Compound	Space group	System	Method	Remark	Result	experimental value
Mg<sub>2</sub>CaS<sub>3</sub>	P-3m1, #164	-	DFT (r2SCAN)	-	stiffness coefficient c<sub>11</sub> 135 GPa; stiffness coefficient c<sub>12</sub> 41.7 GPa; stiffness coefficient c<sub>13</sub> 39.8 GPa; stiffness coefficient c<sub>33</sub> 141 GPa; stiffness coefficient c<sub>44</sub> 50.2 GPa; stiffness coefficient c<sub>14</sub> -0.6 GPa	-
α-CuNaPO<sub>4</sub>	-	-	DFT (r2SCAN)	-	bulk modulus 51 GPa	-
perovskite potassium trifluorozincate	Pm-3m, #221	under 20 GPa pressure	DFT-PBEsol	-	mean atomic volume 11 A^3/atom	KZnF3 (Pm-3m) at ambient pressure: volume 13.29 Å³/atom (diffraction)
Sr3Cu2In4	C2/m	(110) surface, 4.3 Å film	PET-MAD-S 1.6 (machine-learned potential)	-	surface energy σ 0.7 J/m^2	-
Pt5InGe	P4/mmm	+1.5% biaxial strain in the (001) plane	DFT-PBEsol	-	density of states N(E) averaged over approximately E<sub>F</sub> ± 0.2 eV 0.548 states/eV per atom; strain energy 6.034 meV atom⁻¹; average in-plane normal stress (+ tensile, − compressive) 3.838 GPa	-
interface between Co<sub>3</sub>Ni and HfO<sub>2</sub>	-	-	r2SCAN with HSE06 band edges	a learned potential made the glass; doubtful	Schottky barrier to the valence band 3.56 eV	-
Sn<sub>3</sub>PtBa	I4mm, #107	-	PBEsol + SOC	-	relative increase in electrical resistivity with temperature at 300 K 0.35 % per K; specific electrical resistance at 77 K 4.7 μΩ·cm; ρ<sub>wire</sub> (8 nm, 300 K, best of three axes) 48 μΩ·cm; 300 K current-weighted mean free path of conduction electrons 11 nm; transport relaxation time τ<sub>tr</sub> (Drude model, 300 K) 14 fs; electronic thermal conductivity κ<sub>e</sub> at 300 K estimated using the Wiedemann-Franz law 32 W/(m K)	-
In<sub>3</sub>Ir	Pnma, #62	T = 300 K	DFT (r2SCAN)	metallic, and in good metals electrons carry most of the heat; the lattice part leaves out scattering by electrons, so may be too high	lattice thermal conductivity (κ<sub>l</sub>) along [100] 2.0 W/(m K); lattice thermal conductivity κ<sub>l</sub> in the b direction 2.5 W/(m K); κ<sub>L</sub> along c 1.8 W/(m K)	-
SnBa<sub>2</sub>GeN	P2<sub>1</sub>/m, #11	-	r2SCAN+rVV10	-	unscreened Drude plasma frequency ħω_p 2.28 eV; smallest principal Drude plasma energy ħω_p 0.91 eV; energy of the lowest plasmon mode 10.54 eV; onset of interband transitions 0.38 eV; solar-weighted absorptance of an optically thick sample 65 %; visible light transmittance of a 10 nm film 41 %	-
TiMg<sub>6</sub>O<sub>8</sub>	Fm-3m, #225	-	r2SCANh	-	calculated band gap E<sub>g</sub> 5.1 eV	-
Sr<sub>3</sub>V<sub>2</sub>O<sub>8</sub>(01-15) [R-3m] on a Ca<sub>3</sub>V<sub>2</sub>O<sub>8</sub>(11-2) [C2/m] substrate	-	-	r2SCAN+rVV10	-	W<sub>sep</sub> 1.64 J/m^2; minimum interfacial distance 2.32 angstrom; interface dipole -0.243 eV	-
SrGeSe<sub>3</sub>	P2<sub>1</sub>/c, #14	-	hybrid DFT (HSE06)	-	calculated smallest direct gap 1.60 eV; calculated band gap with SOC 1.29 eV	-